Computed values

[r²SCAN] IrRhCr2 (space group No. 65): sizes of spin moments (with spin-orbit coupling, Cr) = 2.77 μB
[LDA] fct PtCo, (001) plane strained biaxially by -2.25%: magnetic moment = 1.01 μB per atom; vs experiment: unstrained PtCo (P4/mmm): net moment 1.2 μB/atom
[r2SCAN+D3(BJ)] AgCaSeCl (space group No. 166) (remark: without LO-TO splitting): highest zone-center phonon = 260 cm⁻¹
[r2SCAN+rVV10] GdI2Cl (space group C2/m): mean Bader charge (Gd) = 1.96 e, mean Bader charge (I) = -0.62 e, mean Bader charge (Cl) = -0.71 e
[HSE06 + SOC] CsCl-type CsAu (space group Pm-3m), electrons: Seebeck coefficient at 300 K (doping 1e+18 per cm³) = -425 μV/K, Seebeck coefficient at 300 K (doping 1e+19 per cm³) = -233 μV/K, Seebeck coefficient at 300 K (doping 1e+20 per cm³) = -80 μV/K
[r2SCAN shifted to the HSE06 gap + SOC] BiGaO3 (space group Cm): onset of direct absorption at 1 per μm = 3.74 eV, calculated onset above band gap = 0.70 eV, onset of direct absorption at 10 per μm = 4.25 eV, direct absorption at 589 nm = 0.00 per μm, efficiency of an ideal solar cell 0.5 μm thick by direct absorption = 0.3 %
[r²SCAN] Ca2CoRh4B4 (space group Fmmm): field gradient Vzz (Ca) = -3.52 ×10²¹ V/m², field gradient's asymmetry (Ca) = 0.90, quadrupole coupling size (Ca) = 3.47 MHz, highest NQR line (Ca) = 0.679 MHz, field gradient Vzz (Co) = -2.93 ×10²¹ V/m², field gradient's asymmetry (Co) = 0.07
[r²SCAN] NbCuGaAl (space group Pmmm), spin-orbit: if heavy: phonon-limited resistivity at 300 K along the best direction in r2SCAN, with any correction for spin-orbit coupling = 7.61 μΩ cm, ratio of the highest to the lowest resistivity by direction in r2SCAN, with any correction for spin-orbit coupling = 1.08, phonon-limited resistivity at 77 K by Ziman's formula in r2SCAN, with any correction for spin-orbit coupling = 0.95 μΩ cm, rise of the phonon-limited resistivity with temperature at 300 K in r2SCAN, with any correction for spin-orbit coupling = 0.381 % per K, Drude lifetime of the electrons at 300 K in r2SCAN, with any correction for spin-orbit coupling = 26.3 fs, plasma energy in r2SCAN, with any correction for spin-orbit coupling = 4.84 eV
[r²SCAN] Ir2NbHfCa (space group No. 119): nearest neighbours (Ir–Ir) = 2.56 Å, nearest neighbours (Hf–Ir) = 2.63 Å, nearest neighbours (Nb–Ir) = 2.63 Å, nearest neighbours (Ca–Ir) = 3.41 Å
[r²SCAN] CuAuCo2N (space group No. 123) (remark: not the ground state): density of states within about 0.4 eV of the Fermi level = 0.685 states/eV per atom, largest spin moment on one atom = 1.634 μB
[r²SCAN] Pd4Mn3Mg (space group No. 69): field gradient Vzz (Mg) = -0.30 ×10²¹ V/m², field gradient's asymmetry (Mg) = 0.45, quadrupole coupling size (Mg) = 1.42 MHz, highest NQR line (Mg) = 0.411 MHz, field gradient Vzz (Pd) = 4.30 ×10²¹ V/m², field gradient's asymmetry (Pd) = 0.02
[r²SCAN] Zn2AgSr2 (space group No. 12) (remark: metallic, and in good metals electrons carry most of the heat): bulk over shear modulus = 2.28, longitudinal sound speed = 3.17 km/s, transverse sound speed = 1.67 km/s, mean sound speed = 1.86 km/s, Debye temperature = 183 K, minimum lattice thermal conductivity = 0.39 W/(m K)
[HSE06] α-quartz SiO2 (space group P3221), Al on Si's site next to Mg on Si's site (remark: the host may rearrange around Al_Si–Mg_Si(+1)): net spin moment (charge +1) = 2 μB
[PBEsol] Ga3SbNAs3 (space group No. 25), cell parameters taken from Ga3AlNAs3: lowest optical phonon at the zone centre (negative if imaginary) = -61.61 cm⁻¹
[r2SCAN+rVV10 with HSE06 band edges] C6H6NNaO3S (space group No. 14), oxygen vacancy, defect on 4e at 0.14, 0.7, 0.04, at the chemical potentials of the phases the host would decompose to: formation energy with Fermi level at valence band top (charge 0) = 0.66 eV
[r²SCAN] L10 manganese aluminum: formation energy = -0.32 eV per atom; vs experiment: MnAl (phase not stated): formation enthalpy -43.4 kJ/mol
[r²SCAN] YbTlS2(10-14) slab (space group No. 166), S-terminated, with TlYb beneath: work function = 5.04 eV
[r²SCAN] GaAuV4 (space group No. 65): largest spin moment within a sphere = 1.41 μB
[r2SCAN+U] CuTlO (space group No. 87): calculated band gap = 0.84 eV
[r2SCAN+rVV10 with HSE06 band edges] GaCsSe3 (space group No. 14), phosphorus substituting for selenium, Wyckoff 4e, x = 0.05, y = 0.68, z = 0.86: unpaired electrons (charge +1) = 0.00, unpaired electrons (charge 0) = 1, unpaired electrons (charge -1) = 0.00
[PBEsol] half-Heusler lithium zinc arsenide (space group No. 216), uniaxially strained by +2% along [110]: energy relative to the unstrained cell = 1.913 meV/atom, uniaxial stress, positive in tension = 2.108 GPa
[r²SCAN] beta-Al2Ca3N4: strongest infrared line = 511 cm-1, strongest infrared line's intensity = 1265 km/mol, total infrared intensity = 9467 km/mol, highest polar longitudinal frequency = 791 cm-1
[r²SCAN] Ba2MnPoO6 (space group Fm-3m): Curie Weiss temperature = -130 K
[r²SCAN] PdCa4Ge3 (space group No. 25): states at the Fermi level = 0.56 per eV per atom